Values from experiment

## ZrTe5 (Cmcm, Z = 4, powder X-ray diffraction)
Measured results
unit cell volume: 791 Å³

## SmVO4 (I41/amd, Z = 4, powder XRD)
Measured results
unit cell volume: 337 Å³